DFT results

With EAM (force field), we obtain for Al₅Pt₂Ta in I4/mmm (remark: doubtful: it relaxed to a cell whose proportions differ from the given one's by over 8%) a cell volume per atom of 16 A^3/atom.

With r2SCAN+U, we obtain for MnRbHP₃O₁₀ in C2 a mass density of 2.93 g/cm3.

With WC, we obtain for NiPdF₆ in R-3 (shear strain of +1.5% between the [0001] and [11-20] directions) a net magnetization of 0.2 μ_B/atom. Measurements on unstrained NiPdF6 (LiSbF6 type, R-3) find a saturation moment per atom of 0.177 μB (4.2 K, magnetization vs 1/H).

With MEAM (force field), we obtain for Mg in I4/mmm (remark: doubtful: it relaxed to a cell whose proportions differ from the given one's by over 8%) a cell volume per atom of 23 A^3/atom. As measured, Mg (P63/mmc) has a volume of 23.79 Å³/atom (diffraction).

With r2SCAN+U+rVV10, we obtain for Mn₂CaRb₃Cl₉ in P-3m1 a me* in the ab plane of 4.3 m0 and an electron effective mass along c of 26 m0.

Calculations on holes in (NH4)2NaGaF6 in Fm-3m with r2SCAN + SOC (remark: The holes are so heavy that they may hop rather than move in bands, which the calculation assumes) yield a 600 K Seebeck coefficient when doped to 1e+18 carriers per cubic centimeter of 892 μV/K, a 600 K Seebeck coefficient when doped to 1e+19 carriers per cubic centimeter of 694 μV/K, a 600 K Seebeck coefficient when doped to 1e+20 carriers per cubic centimeter of 495 μV/K and a 600 K Seebeck coefficient when doped to 1e+21 carriers per cubic centimeter of 296 μV/K.

Calculations on Ba₄Se₂IBr in P2/m with r2SCAN+rVV10 yield an absorptive part of the interband relative permittivity at 3 eV of 0.29 and an absorptive part of the interband relative permittivity at 5 eV of 3.0.

Calculations on AlCoNd₃S₇ in P6₃ with r2SCAN meta-GGA yield a maximum sphere-projected spin moment ms without 4f moments of 2.45 μB and a min E(other magnetic orders) − min E(altermagnetic orders) of -3.7 meV per magnetic atom.

Calculations on Cu₃NbPo₄ in P-43m with DD-r2SCANH with spin-orbit coupling yield a lowest direct band-to-band transition energy minus band gap in DD-r2SCANH of 0.58 eV.

With HSE06 hybrid DFT, we obtain for BiLaO₃ in R3c a cell volume per atom of 18 A^3/atom.

With r2SCAN meta-GGA, we obtain for In₂MgCa₂ in P4/mbm an orbital-resolved DOS at EF for Ca 3d (eV⁻¹ per Ca atom) of 0.52, an orbital-resolved DOS at EF for In 5s (eV⁻¹ per In atom) of 0.044 and an orbital-resolved DOS at EF for In 5p (eV⁻¹ per In atom) of 0.59.

Calculations on Cu₂NS₄ in C2/m with r2SCAN+rVV10 yield an exfoliation energy of 7.9 meV Å⁻².